Computed values

Calculations on Rb3FrS2 (space group P-4m2, No. 115) with DFT-HSE06 yield a calculated bandgap energy of 2.57 eV.
With evGW0, we obtain for ZnBeO2 (space group I-42d) a calculated bandgap energy of 5.82 eV.
Calculations on indium nitride with DFT-HSE06 yield a calculated bandgap energy of 0.67 eV. Measurements on InN (P63mc) find a band gap of 0.7 eV (photoluminescence).
Calculations on W3Te (space group Pm-3n) with DFT-HSE06 yield a calculated bandgap energy of 0.00 eV.
Calculations on WFe5 (space group P-62m) with v2-sregTM (remark: doubtful) yield a calculated bandgap energy of 0.00 eV.
Calculations on Ti4Bi2NaKO12 (space group Amm2, No. 38) with DFT-HSE06 yield a calculated bandgap energy of 4.02 eV.
With DFT-HSE06, we obtain for Cu2SiS3 (space group Imm2) a calculated bandgap energy of 1.17 eV. Experiment gives Cu2SiS3 (Cc) a band gap of 2.56 eV (powder).
With DFT-HSE06, we obtain for RhFeCuO4 (space group C2221, No. 20) a calculated bandgap energy of 1.89 eV.
Calculations on Sc4N3 (space group I4/mmm, No. 139) with DFT-r2SCAN yield a calculated bandgap energy of 0.00 eV.
With r2SCANh, we obtain for SnHf2SSe5 (space group Cm, No. 8) (+3% uniaxial strain along [010], other dimensions held) a calculated bandgap energy of 0.71 eV.
Calculations on Dy2O2(SO4) (space group C2/c) with DFT-HSE06 (remark: 4f levels left out) yield a calculated bandgap energy of 7.09 eV.
Calculations on molybdenum trioxide (space group Cmcm, No. 63) with evGW@r2SCAN yield a calculated bandgap energy of 1.00 eV. In experiments on MoO3 (α, orthorhombic, Pnma), the optical gap is 3.1 eV (powder, 298 K, approximate, UV-Vis diffuse reflectance).
With DFT-HSE06, we obtain for Al4Se3STe2 (space group Cm, No. 8) a calculated bandgap energy of 3.34 eV.
Calculations on Sb7O5F11 (space group C2, No. 5) with DFT-r2SCAN yield a calculated bandgap energy of 4.31 eV.
Calculations on Cr2MnZnO6 (space group R3, No. 146) with DFT-HSE06 yield a calculated bandgap energy of 2.79 eV.
With r2SCAN+U, we obtain for Ni2Ra2CsF9 (space group R3m, No. 160) a calculated bandgap energy of 5.20 eV.
Calculations on Ni9Ge2S2 (space group I-4m2) with DFT-HSE06 yield a calculated bandgap energy of 0.00 eV.
Calculations on SrAsH (space group R3m, No. 160) (-0.75% biaxial strain in the (0001) plane) with DFT-HSE06 yield a calculated bandgap energy of 1.30 eV.
With DD-RSH-CAM, we obtain for Na2CdZn3AlGaS8 (space group P1) a calculated bandgap energy of 4.31 eV.
With r2SCAN+rVV10, we obtain for Ba8Sb5Cl (space group I-4) a calculated bandgap energy of 1.16 eV.
Calculations on SnZrRa2O6 (space group Fm-3m, No. 225) with DFT-r2SCAN yield a calculated bandgap energy of 4.43 eV.
With DD-RSH-CAM with spin-orbit coupling, we obtain for Cs2Ag2TiS4 (space group P42/mcm) (on the r2SCAN+rVV10 structure) a calculated bandgap energy of 3.26 eV. In experiments on it, the band gap is 2.44 eV (optical absorption).
Calculations on TiLiON (space group Pmmn, No. 59) with DFT-HSE06 yield a calculated bandgap energy of 2.23 eV.
Calculations on AgLi3H4Se4 (space group P2, No. 3) with LMBJ yield a calculated bandgap energy of 3.44 eV.
With HISS, we obtain for Na3PoF (space group Pm-3m) a calculated bandgap energy of 2.63 eV.
Calculations on Y2Hf2Ir3 (space group R-3m) with DFT-HSE06 yield a calculated bandgap energy of 0.00 eV.
Calculations on RuTi6TeSe (space group P-62c, No. 190) with MS-B86bl yield a calculated bandgap energy of 0.00 eV.
With r2SCAN+U, we obtain for GaY3O6 (space group Ia-3, No. 206) (no spin) a calculated bandgap energy of 2.45 eV. Measurements on GaY3O6 (Cmc21) find a band gap of 5.49 eV (powder, UV-visible absorption).
With DFT-r2SCAN, we obtain for Mn3P (space group Pm-3m, No. 221) a calculated bandgap energy of 0.00 eV. In the lab, Mn3P (I-4) shows a band gap of 0 eV (a metal, no gap).
Calculations on V4Nb4SrBa7O24 (space group I-42m, No. 121) with DFT-HSE06 yield a calculated bandgap energy of 2.37 eV.
Calculations on C9H7FO (space group P-1, No. 2) with r2SCAN+rVV10 yield a calculated bandgap energy of 3.13 eV.
Calculations on Ta2Zr3Hf2ZnO16 (space group P1, No. 1) with DFT-r2SCAN yield a calculated bandgap energy of 3.53 eV.